DFT results

Q: What does DFT-HSE06 give for Cs2 O12 Ru3 U1 (R-3m)?
A: The calculated least direct gap is 0.09 eV.

Q: What does DFT-HSE06 give for LaDy3S6 (P21/m) (remark: 4f levels left out)?
A: The calculated least direct gap is 1.83 eV.

Task: estimate the DFT-HSE06 result for AgMgGaTe3 (Cm).
Answer: calculated least direct gap 1.08 eV, calculated band gap with spin-orbit coupling 0.97 eV and calculated least direct gap with spin-orbit coupling 0.97 eV

Q: What does DFT-HSE06 give for hexagonal YGaO3 (P63cm)?
A: The calculated least direct gap is 4.76 eV and the calculated band gap with spin-orbit coupling is 4.74 eV.

Q: What does r²SCAN+rVV10 give for Al2SnBr8 (C2/m)?
A: The calculated least direct gap is 3.64 eV and the calculated band gap with spin-orbit coupling is 3.22 eV.

Task: estimate the DFT-r2SCAN result for Li1 O4 Sc1 Si1 (Pnma).
Answer: calculated least direct gap 5.29 eV

Task: estimate the DFT-HSE06 result for S (P3121).
Answer: calculated least direct gap 3.33 eV

Task: estimate the r²SCAN+rVV10 result for C14H10IN (Cc).
Answer: calculated least direct gap 3.50 eV and calculated band gap with spin-orbit coupling 3.39 eV

Task: estimate the r²SCAN+rVV10 result for Ag5AlCl8 (I-4m2).
Answer: calculated least direct gap 2.17 eV

Q: What does DFT-HSE06 give for S6 Sb3 Tb1 (P21/m) (remark: 4f levels left out)?
A: The calculated least direct gap is 1.53 eV, the calculated band gap with spin-orbit coupling is 1.49 eV and the calculated least direct gap with spin-orbit coupling is 1.50 eV.

Q: What does DFT-HSE06 give for Ca2 Li3 O6 Ru1 (C2/m)?
A: The calculated least direct gap is 3.08 eV.

Q: What does DFT-HSE06 give for Ba1 O7 Te3 (P21/c)?
A: The calculated least direct gap is 4.56 eV, the density is 5.63 g/cm³ and the energy above competing phases is 2 meV/atom.

Experiment gives Ga2 Ge1 Na2 S6 (Fdd2) a band gap of 3.1 eV.
Task: estimate the PBE0 result for Ga2 Ge1 Na2 S6 (Fdd2) (at the r²SCAN equilibrium geometry).
Answer: calculated least direct gap 4.56 eV

Q: What does DFT-HSE06 give for Cu3 In1 O6 Sn1 Zn1 (P-6c2)?
A: The calculated least direct gap is 1.85 eV, the calculated band gap with spin-orbit coupling is 1.82 eV, the density is 6.28 g/cm³ and the energy above competing phases is 8 meV/atom.

Q: What does DFT-HSE06 give for Ag5 F8 Li3 (R-3m)?
A: The calculated least direct gap is 1.39 eV, the calculated band gap with spin-orbit coupling is 1.34 eV and the calculated least direct gap with spin-orbit coupling is 1.34 eV.

Task: estimate the DFT-HSE06 result for C16H12BrNO2 (P-1).
Answer: calculated least direct gap 3.79 eV and calculated band gap with spin-orbit coupling 3.74 eV

Task: estimate the DFT-HSE06 result for MgHgSe2 (R3m).
Answer: calculated least direct gap 1.12 eV, calculated band gap with spin-orbit coupling 1.00 eV and calculated least direct gap with spin-orbit coupling 1.00 eV

Q: What does DFT-HSE06 give for Li2GdYF8 (I-4)?
A: The calculated least direct gap is 10.15 eV.

Q: What does DFT-r2SCAN give for Cr1 Eu1 H1 O5 (P21/c)?
A: The calculated least direct gap is 0.58 eV.

Q: What does DFT-HSE06 give for F4 Li1 U1 (C2/c)?
A: The calculated least direct gap is 2.95 eV.

Task: estimate the DFT-HSE06 result for Fe1 Li1 O4 (P42/n).
Answer: calculated least direct gap 3.29 eV and density 2.59 g/cm³

In experiments on SiO2 (P42/mnm), the optical gap is 8.75 eV (single crystal, 290 K, optical absorption threshold).
Q: What does DFT-HSE06 give for silica (Cc)?
A: The calculated least direct gap is 7.56 eV.

Q: What does DFT-HSE06 give for Hf1 O6 Tc2 (C2/m)?
A: The calculated least direct gap is 2.83 eV.

Q: What does DFT-HSE06 give for NaGeBr3 (R3c)?
A: The calculated least direct gap is 2.84 eV and the calculated band gap with spin-orbit coupling is 2.72 eV.

Task: estimate the DFT-HSE06 result for AgBIF4 (C2/m).
Answer: calculated least direct gap 1.35 eV, calculated band gap with spin-orbit coupling 0.69 eV and calculated least direct gap with spin-orbit coupling 1.18 eV

Q: What does r²SCAN+rVV10 give for KSr2USe5 (Immm)?
A: The calculated least direct gap is 0.82 eV and the calculated band gap with spin-orbit coupling is 0.63 eV.

Q: What does GW (G0W0@r²SCAN) give for Ca1 Mo2 O4 (Fd-3m)?
A: The calculated least direct gap is 2.77 eV, the calculated band gap with spin-orbit coupling is 2.71 eV, the quasiparticle weight at valence top is 0.74 and the quasiparticle weight at conduction bottom is 0.78.

Task: estimate the DFT-HSE06 result for Rb3Sr2UO6 (C2/m).
Answer: calculated least direct gap 3.66 eV

Task: estimate the DFT-HSE06 result for Ba1 Cd2 Cs2 O4 (C2/m).
Answer: calculated least direct gap 2.87 eV and calculated band gap with spin-orbit coupling 2.80 eV

Q: What does DFT-HSE06 give for Li3 Np3 Pa1 S8 (R-3m)?
A: The calculated least direct gap is 1.48 eV.

Task: estimate the DFT-HSE06 result for C14H12N2O4SZn (P-1).
Answer: calculated least direct gap 3.57 eV and calculated band gap with spin-orbit coupling 3.45 eV

Q: What does GW (G0W0@r²SCAN) give for Ca2 Mo1 O5 (C2)?
A: The calculated least direct gap is 5.24 eV, the quasiparticle weight at valence top is 0.74, the quasiparticle weight at conduction bottom is 0.78, the calculated band gap with spin-orbit coupling is 5.19 eV and the calculated least direct gap with spin-orbit coupling is 5.23 eV.